1. hexagonal ordered Ga0.5Al0.5Te in P-6m2, no. 187: r2SCAN with spin–orbit coupling (remark: The undoped crystal's own electrons and holes change the coefficient by 10 μV/K or more up to 10¹⁸ per cm³ at 900 K, and the second set's often at heavier doping and lower temperature too. Those values hang on the gap, and on giving electrons and holes the same relaxation time. r2SCAN usually makes a gap too narrow. HSE06 gives these bands a gap of 1.10 eV) undoped Seebeck coefficient at 600 K 33 μV/K
2. Ba2MnTiO6 in R-3m: r2SCAN+U bulk/shear modulus ratio 1.79, longitudinal elastic wave velocity (vl) 6.36 km/s, shear sound velocity 3.60 km/s, Debye sound velocity vD 4.00 km/s, Debye temperature TD 506 K, minimum phonon thermal conductivity 1.4 W m-1 K-1
3. Na3WO4Cl in P4/nmm: optB88-vdW volume 17 Å3/atom; vs experimental value: volume = 16.83 Å³/atom (293 K, diffraction)
4. Eu2Au6Al3 in R-3c: r2SCAN local magnetic moment on Eu 6.81 μB
5. cubic Ba2CaNbO6 in Fm-3m, no. 225: r2SCAN average on-site plus induced spin moment μs per O 0.17 μB
6. hexagonal La5RuPb3 in P63/mcm, no. 193: r2SCAN magnetic moment 0.0 μB per atom
7. trigonal MgZn2O3 in P3m1, no. 156, -1.2% uniaxial deformation along [11-20]: r2SCAN+D3(BJ) energy relative to the unstrained structure 0.648 meV/atom, uniaxial stress σ (positive in tension) -1.498 GPa
8. orthorhombic BaSr2O3 in Immm, no. 71: r2SCAN stiffness coefficient c44 45.2 GPa, stiffness coefficient c55 54.2 GPa, stiffness coefficient c66 46.0 GPa
9. Rb2MgNpS4 in P2/m: r2SCAN+rVV10 density of states effective mass for electrons 9.4 m_e, conduction-band effective DOS at 300 K 7.2e+20 cm^-3, energy separation to the next conduction band of the same spin 0.03 eV, hole eff. mass 2.9 m_e, density of states effective mass of holes 3.6 m_e, valence-band effective DOS at 300 K 1.7e+20 cm^-3
10. La2Mg16Zn in R3m: r2SCAN ωp 2.87 eV, root-mean-square Fermi velocity 4.46 ×10⁵ m/s, figure of merit ρ0λ 28.6 ×10⁻¹⁶ Ω m², minimum plasma frequency 2.77 eV, plasma frequency along the direction where it is highest 3.05 eV, ρλ product along the best axis 25.4 ×10⁻¹⁶ Ω m²
11. cubic IrPS in P213, no. 198, sulfur-site bromine, at the allowed chemical potentials that minimize its formation energy: r2SCAN with HSE06 band edges (remark: further charges may be stable) E_form at the VBM (q = +1) 0.67 eV, E_form at the VBM (q = 0) 2.93 eV
12. NpCo2B6 in Immm: r2SCAN enthalpy of formation -0.5 eV per atom
13. La6ScIn5 in P2/m: r2SCAN bulk modulus B0 44 GPa
14. C18H34CoN4O14 in P-1: r2SCAN+rVV10 stiffness coefficient c44 10.1 GPa, stiffness coefficient c55 6.0 GPa, stiffness coefficient c66 6.4 GPa, stiffness coefficient c14 -1.5 GPa, stiffness coefficient c15 -0.8 GPa, stiffness coefficient c16 -1.4 GPa
15. monoclinic AsSF in P21/m, no. 11: r2SCAN+rVV10 (remark: without LO-TO splitting) highest optical phonon frequency at Γ 530 cm^-1
16. orthorhombic ordered Hf3Te0.5Se1.5 in Amm2, no. 38, (001) in-plane biaxial strain of +0.5%: r2SCAN+D3(BJ) (remark: without LO-TO splitting) highest optical phonon frequency at Γ 206 cm^-1
17. orthorhombic CsGdHgSe3 in Cmcm, no. 63: r2SCAN+rVV10 and PBEsol strongest IR peak position 123 cm^-1, highest infrared intensity among the vibrational modes 365 km/mol, total IR intensity 961 km/mol, wavenumber of the highest-lying longitudinal polar phonon 200 cm^-1
18. α-Hg3S2Cl2 in I213: r2SCAN+rVV10 specific heat at constant volume at 298 K 0.224 J g⁻¹ K⁻¹
19. Sc4PdIn12 in Im-3m: r2SCAN In 5p PDOS per atom integrated over occupied states 2.1, In 5p-band center vs. EF (occupied states) -3.55 eV
20. a-Al0.6Sr0.4O1.3 gate dielectric on Ge: dielectric-dependent PBE0 (remark: a learned potential made the glass; this method failed its lab check) calculated insulator bandgap Eg 6.156 eV
21. P6/mmm ScB2(0001) on F-43m InP(111)A, fit 2: r2SCAN+rVV10 minimum distance across the interface d_min 2.48 angstrom, dipole potential step across the interface -0.103 eV
22. Ra2InO3Cl in P4/nmm: HSE06 calculated band-gap energy 3.0 eV
23. cubic PtHgCd2 (210) surface in Fm-3m, no. 225: r2SCAN+rVV10 workfunction 4.3 eV
24. orthorhombic TaAlB4 in Immm, no. 71: r2SCAN bulk modulus B0 251 GPa
25. fcc Ni (100)/orthorhombic Bi2SiO5 (100) interface: r2SCAN+rVV10 with HSE06 band edges (remark: this method failed a lab check: a barrier's change between two metals on one substrate) Schottky barrier to the valence band 2.40 eV
26. triclinic C22H18CdN8O8 in P-1, no. 2: r2SCAN+rVV10 volume 10 Å3/atom
27. cubic FrTlCl3 in Fm-3m, no. 225: r2SCAN+rVV10 density of states effective mass for electrons 0.85 m_e, conduction-band effective DOS at 300 K 2e+19 cm^-3, energy separation to the next conduction band 4.18 eV, hole eff. mass 0.61 m_e, density of states effective mass of holes 3.5 m_e, valence-band effective DOS at 300 K 1.7e+20 cm^-3
28. TaNb3Zn8 in P3m1: r2SCAN σ_abs/V for a small spherical nanoparticle in water at λ = 400–700 nm 16 μm²/μm³, σ_abs/V for a small spherical nanoparticle in water at λ = 700–1350 nm 3.6 μm²/μm³
29. YZrBi in P4/nmm: r2SCAN+rVV10 spectral reflectance R(λ) at 450 nm 42 %, spectral reflectance R(λ) at 550 nm 41 %, spectral reflectance R(λ) at 633 nm 39 %, spectral reflectance R(λ) at 650 nm 40 %
30. orthorhombic Rb2PbO3 in Pnma, no. 62: HSE06 calculated band-gap energy 2.7 eV
31. tetragonal CaAg6Ga2 in P4/mmm, no. 123: r2SCAN modulus of the gallium nuclear quadrupole coupling e²Qq/h 7.72 MHz, highest Ga NQR frequency 3.86 MHz
32. Ag7Ge in Fm-3m, +0.5% biaxial strain in the (001) plane: PET-OMAD-S (machine-learned potential) volume 17 Å3/atom